Simulation summary

* tetragonal TaZn$_{2}$N$_{3}$ (I$\bar{4}$m2, tetragonal), temperature: 300: Boltzmann equation in PET-MAD, on a structure that the potential relaxed and DFT didn't MLIP-BTE fraction of phonon thermal conductivity arising from intermode tunneling at 300 K 2.35 %, 4-phonon scattering normalised by total scattering for heat-transporting modes at 300 K (phonon Boltzmann equation, MLFF) 15.5 %, phonon mean-free-path at a normalised accumulated thermal conductivity of 0.5 at 300 K (Peierls–Boltzmann equation, ML interatomic potential) 17.6 nm, lattice thermal conductivity along the a axis at 300 K from the Boltzmann transport equation with a machine learning interatomic potential 8.92 W/(m·K), phononic thermal conductivity κ$_{ph}$ parallel to the crystallographic b axis at 300 K from the BTE with a machine learning potential (MLP) 8.92 W/(m·K), lattice thermal conductivity along [001] at 300 K obtained by solving the BTE with MLIP force constants 2.55 W/(m·K)
* Ba5B3O9Cl (C2221), temperature: 300: Boltzmann equation in PET-MAD, on a structure that the potential relaxed and DFT didn't MLIP-BTE fraction of phonon thermal conductivity arising from intermode tunneling at 300 K 32.95 %, 4-phonon scattering normalised by total scattering for heat-transporting modes at 300 K (phonon Boltzmann equation, MLFF) 11.8 %, phonon mean-free-path at a normalised accumulated thermal conductivity of 0.5 at 300 K (Peierls–Boltzmann equation, ML interatomic potential) 18.3 nm, lattice thermal conductivity along the a axis at 300 K from the Boltzmann transport equation with a machine learning interatomic potential 0.97 W/(m·K), phononic thermal conductivity κ$_{ph}$ parallel to the crystallographic b axis at 300 K from the BTE with a machine learning potential (MLP) 1.00 W/(m·K), lattice thermal conductivity along [001] at 300 K obtained by solving the BTE with MLIP force constants 1.13 W/(m·K)
* tetragonal CdSbP (P4$_{1}$2$_{1}$2, tetragonal), temperature: 300: Boltzmann equation in PET-MAD, on a structure that the potential relaxed and DFT didn't MLIP-BTE fraction of phonon thermal conductivity arising from intermode tunneling at 300 K 3.15 %, 4-phonon scattering normalised by total scattering for heat-transporting modes at 300 K (phonon Boltzmann equation, MLFF) 9.2 %, phonon mean-free-path at a normalised accumulated thermal conductivity of 0.5 at 300 K (Peierls–Boltzmann equation, ML interatomic potential) 132.4 nm, lattice thermal conductivity along the a axis at 300 K from the Boltzmann transport equation with a machine learning interatomic potential 3.06 W/(m·K), phononic thermal conductivity κ$_{ph}$ parallel to the crystallographic b axis at 300 K from the BTE with a machine learning potential (MLP) 3.06 W/(m·K), lattice thermal conductivity along [001] at 300 K obtained by solving the BTE with MLIP force constants 2.72 W/(m·K)
* monoclinic HgCu$_{2}$SiSeS$_{3}$ (Cm, monoclinic), temperature: 300: Boltzmann equation in PET-MAD, on a structure that the potential relaxed and DFT didn't MLIP-BTE fraction of phonon thermal conductivity arising from intermode tunneling at 300 K 9.81 %, 4-phonon scattering normalised by total scattering for heat-transporting modes at 300 K (phonon Boltzmann equation, MLFF) 19.7 %, phonon mean-free-path at a normalised accumulated thermal conductivity of 0.5 at 300 K (Peierls–Boltzmann equation, ML interatomic potential) 22.2 nm, lattice thermal conductivity along the a axis at 300 K from the Boltzmann transport equation with a machine learning interatomic potential 1.31 W/(m·K), phononic thermal conductivity κ$_{ph}$ parallel to the crystallographic b axis at 300 K from the BTE with a machine learning potential (MLP) 1.33 W/(m·K), lattice thermal conductivity along [001] at 300 K obtained by solving the BTE with MLIP force constants 1.06 W/(m·K)
* LaAlB2O6 (R-3), temperature: 300: Boltzmann equation in PET-MAD, on a structure that the potential relaxed and DFT didn't MLIP-BTE fraction of phonon thermal conductivity arising from intermode tunneling at 300 K 17.33 %, 4-phonon scattering normalised by total scattering for heat-transporting modes at 300 K (phonon Boltzmann equation, MLFF) 9.7 %, phonon mean-free-path at a normalised accumulated thermal conductivity of 0.5 at 300 K (Peierls–Boltzmann equation, ML interatomic potential) 3.2 nm, lattice thermal conductivity along the a axis at 300 K from the Boltzmann transport equation with a machine learning interatomic potential 3.33 W/(m·K), phononic thermal conductivity κ$_{ph}$ parallel to the crystallographic b axis at 300 K from the BTE with a machine learning potential (MLP) 3.33 W/(m·K), lattice thermal conductivity along [001] at 300 K obtained by solving the BTE with MLIP force constants 2.26 W/(m·K)
* tetragonal RhNiLaSrC$_{4}$ (P4$_{1}$, tetragonal), temperature: 300: Boltzmann equation in PET-MAD, on a structure that the potential relaxed and DFT didn't MLIP-BTE fraction of phonon thermal conductivity arising from intermode tunneling at 300 K 3.04 %, 4-phonon scattering normalised by total scattering for heat-transporting modes at 300 K (phonon Boltzmann equation, MLFF) 5.0 %, phonon mean-free-path at a normalised accumulated thermal conductivity of 0.5 at 300 K (Peierls–Boltzmann equation, ML interatomic potential) 57.9 nm, lattice thermal conductivity along the a axis at 300 K from the Boltzmann transport equation with a machine learning interatomic potential 6.18 W/(m·K), phononic thermal conductivity κ$_{ph}$ parallel to the crystallographic b axis at 300 K from the BTE with a machine learning potential (MLP) 6.18 W/(m·K), lattice thermal conductivity along [001] at 300 K obtained by solving the BTE with MLIP force constants 6.36 W/(m·K)
* tetragonal In$_{3}$Ru (P4$_{2}$/mnm, tetragonal), temperature: 300: Boltzmann equation in PET-MAD, on a structure that the potential relaxed and DFT didn't MLIP-BTE fraction of phonon thermal conductivity arising from intermode tunneling at 300 K 4.84 %, 4-phonon scattering normalised by total scattering for heat-transporting modes at 300 K (phonon Boltzmann equation, MLFF) 4.6 %, phonon mean-free-path at a normalised accumulated thermal conductivity of 0.5 at 300 K (Peierls–Boltzmann equation, ML interatomic potential) 45.3 nm, lattice thermal conductivity along the a axis at 300 K from the Boltzmann transport equation with a machine learning interatomic potential 4.23 W/(m·K), phononic thermal conductivity κ$_{ph}$ parallel to the crystallographic b axis at 300 K from the BTE with a machine learning potential (MLP) 4.23 W/(m·K), lattice thermal conductivity along [001] at 300 K obtained by solving the BTE with MLIP force constants 3.65 W/(m·K); vs expt.: thermal conductivity = 2 W/(m K) (polycrystal, 290 K, steady state)